{"formula": "Be3N2", "sg": "Ia-3", "xc": "the RPA on formation and cohesion (on r2SCAN's orbitals)", "ACFDT-RPA formation energy [eV/atom]": -1.22, "cohesive energy in the random-phase approximation [eV/atom]": 5.04, "measured": "formation enthalpy = -589.5 kJ/mol (298 K, Kubaschewski thermochemical tables)"}
{"formula": "D019 Ti3In", "sg": "P63/mmc", "xc": "the RPA on formation and cohesion (on r2SCAN's orbitals)", "remark": "from hcp Ti and fcc In", "ACFDT-RPA formation energy [eV/atom]": -0.17}